DFT results

| Formula | Space group | Case | lab value | Theory | Result |
|---|---|---|---|---|---|
| tetragonal Ca2 Ge2 Si1 | I41/amd, no. 141 | - | - | r2SCAN | V/N 23 Å³ per atom |
| cubic C4 Si1 Sn3 | P-43m, no. 215 | - | - | PBE | static εr 13 |
| CsSrHTe | P-6m2 | element: Sr | - | PBEsol, harmonic | wavenumber of the softest Γ-point optical mode from DFT-PBEsol (negative when imaginary) 50 cm^-1; highest Γ-point phonon frequency without LO-TO splitting (PBEsol) 764 cm^-1; lowest phonon frequency at cell-doubling q-points (PBEsol, negative if imaginary) 31 cm^-1; most negative phonon frequency (PBEsol, 0 if no imaginary modes) 0 cm^-1; maximum lattice vibrational frequency at the PBEsol level 965 cm^-1; average phonon frequency (PBEsol) 214 cm^-1 |
| monoclinic Ga3 Ge1 N2 Sr4 | Pm, no. 6 | - | - | r2SCAN+rVV10 | enthalpy of formation -0.8 eV atom⁻¹ |
| marcasite-type FeSe2 | Pnnm, no. 58 | - | thermal conductivity = 7.96 W/(m K) (polycrystal, 99.7% dense, 300 K, less the electrons' part, laser flash) | PET-OMat-S (machine-learned potential) | κl,avg (300 K) 26.64 W/m-K; mean κ_lat of the monoisotopic crystal at T = 300 K 31.97 W/m-K |
| orthorhombic Ni1 P1 Th1 | Immm, no. 71 | - | - | r2SCAN | mass density 9.61 g/cm³; cohesive energy 5.77 eV atom⁻¹; electronic density of states at the Fermi level N(EF) 0.532 per eV per atom |
| tetragonal C1 N1 Ta1 Ti1 | P4/mmm, no. 123 | - | - | PBEsol | bulk modulus K 321 GPa |
| WSCl | F-43m | - | - | rev-vdW-DF2 | mass density 7.31 g/cm³; energy relative to competing phases 42 meV/atom |
| orthorhombic Be1 La1 Si3 Th1 | Pmm2, no. 25 | - | - | r2SCAN+rVV10 | V/N 20 Å³ per atom |
| Na3SbS3 | P213 | - | - | r2SCAN | calculated band gap Eg 2.8 eV |
| KSnCl3 | P-31m | - | - | r2SCAN+rVV10 | calculated band gap Eg 3.6 eV |
| rhombohedral B6 P1 | R-3m, no. 166 | - | - | vdW-DF-C09 | me* 0.38 mₑ |
| rhombohedral B2 Hg1 O6 Ti1 | R-3, no. 148 | +0.75% (0001) biaxial strain | - | MACE-MPA-0 (machine-learned potential) | V/N 11 Å³ per atom |
| hexagonal Cu1 La2 Ni1 Sn2 | P-6m2, no. 187 | - | - | r2SCAN | calculated band gap Eg 0.0 eV |
| wurtzite ZnS | - | +0.75% (10-10) biaxial strain | unstrained ZnS (P63mc): hole mass = 0.49 m_e (in the basal plane, top) | PBEsol+D3 | harmonic average of the effective mass of holes over crystal directions 0.459 mₑ; E(ε) − E(0) 0.888 meV/atom; mean in-plane stress σ∥ (positive = tensile) 1.115 GPa |
| antifluorite Rb2S | Fm-3m, no. 225 | - | - | WC | calculated minimum direct energy gap 2.513 eV |